First-principles data

[r2SCAN] Rb3H6TeO6Cl3 (space group R-3c): wavenumber of the most intense Raman band = 628 cm⁻¹, percent area of the most intense Raman band = 28, scattering efficiency of the most intense Raman band = 91 ×10⁻⁹ per cm per sr, differential Raman cross section per unit volume summed over all lines = 330 ×10⁻⁹ per cm per sr, Tr(ε∞)/3 = 2.42
[r2SCAN] yttrium monosilicate (Y2SiO5) (space group P21/c): wavenumber of the most intense Raman band = 83 cm⁻¹, percent area of the most intense Raman band = 11, scattering efficiency of the most intense Raman band = 24 ×10⁻⁹ per cm per sr, differential Raman cross section per unit volume summed over all lines = 230 ×10⁻⁹ per cm per sr, Tr(ε∞)/3 = 3.51; vs observed: Y2SiO5 (C2/c): electronic permittivity 3.12 (middle principal value, infrared generalized ellipsometry)
[r2SCAN] Ca2Ge3O8 (space group C2/m): wavenumber of the most intense Raman band = 709 cm⁻¹, percent area of the most intense Raman band = 52, scattering efficiency of the most intense Raman band = 91 ×10⁻⁹ per cm per sr, differential Raman cross section per unit volume summed over all lines = 170 ×10⁻⁹ per cm per sr, Tr(ε∞)/3 = 3.40
[r2SCAN] zinc orthosilicate phase III: wavenumber of the most intense Raman band = 862 cm⁻¹, percent area of the most intense Raman band = 31, scattering efficiency of the most intense Raman band = 33 ×10⁻⁹ per cm per sr, differential Raman cross section per unit volume summed over all lines = 110 ×10⁻⁹ per cm per sr, Tr(ε∞)/3 = 3.00
[r2SCAN+rVV10 and r2SCAN] MoO2Cl2·H2O (space group Pmn21): wavenumber of the most intense Raman band = 771 cm⁻¹, percent area of the most intense Raman band = 48, scattering efficiency of the most intense Raman band = 2600 ×10⁻⁹ per cm per sr, differential Raman cross section per unit volume summed over all lines = 5400 ×10⁻⁹ per cm per sr, Tr(ε∞)/3 = 3.57
[r2SCAN] cristobalite-like boron orthophosphate: wavenumber of the most intense Raman band = 483 cm⁻¹, percent area of the most intense Raman band = 59, scattering efficiency of the most intense Raman band = 64 ×10⁻⁹ per cm per sr, differential Raman cross section per unit volume summed over all lines = 110 ×10⁻⁹ per cm per sr, Tr(ε∞)/3 = 2.53; vs observed: electronic permittivity 2.7 (tetragonal I-4, single crystal, in the basal plane, 300 K, FTIR reflectivity)
[r2SCAN] BaNbVO6 (space group P3): wavenumber of the most intense Raman band = 752 cm⁻¹, percent area of the most intense Raman band = 35, scattering efficiency of the most intense Raman band = 850 ×10⁻⁹ per cm per sr, differential Raman cross section per unit volume summed over all lines = 2400 ×10⁻⁹ per cm per sr, Tr(ε∞)/3 = 4.26
[r2SCAN] AlTa(PO4)2(SO4) (space group Cc): wavenumber of the most intense Raman band = 1279 cm⁻¹, percent area of the most intense Raman band = 21, scattering efficiency of the most intense Raman band = 73 ×10⁻⁹ per cm per sr, differential Raman cross section per unit volume summed over all lines = 350 ×10⁻⁹ per cm per sr, Tr(ε∞)/3 = 2.82
[r2SCAN] wolframite-type magnesium molybdate: wavenumber of the most intense Raman band = 903 cm⁻¹, percent area of the most intense Raman band = 27, scattering efficiency of the most intense Raman band = 690 ×10⁻⁹ per cm per sr, differential Raman cross section per unit volume summed over all lines = 2500 ×10⁻⁹ per cm per sr, Tr(ε∞)/3 = 4.49
[r2SCAN] YBO2Te (space group Cmc21): wavenumber of the most intense Raman band = 184 cm⁻¹, percent area of the most intense Raman band = 50, scattering efficiency of the most intense Raman band = 240 ×10⁻⁹ per cm per sr, differential Raman cross section per unit volume summed over all lines = 470 ×10⁻⁹ per cm per sr, Tr(ε∞)/3 = 4.62
[r2SCAN+rVV10 and r2SCAN] Sr4BiPO (space group I4mm): wavenumber of the most intense Raman band = 97 cm⁻¹, percent area of the most intense Raman band = 35, scattering efficiency of the most intense Raman band = 280 ×10⁻⁹ per cm per sr, differential Raman cross section per unit volume summed over all lines = 790 ×10⁻⁹ per cm per sr, Tr(ε∞)/3 = 7.16
[r2SCAN] BiMg2VO6 (space group Cmcm): wavenumber of the most intense Raman band = 145 cm⁻¹, percent area of the most intense Raman band = 20, scattering efficiency of the most intense Raman band = 180 ×10⁻⁹ per cm per sr, differential Raman cross section per unit volume summed over all lines = 900 ×10⁻⁹ per cm per sr, Tr(ε∞)/3 = 3.73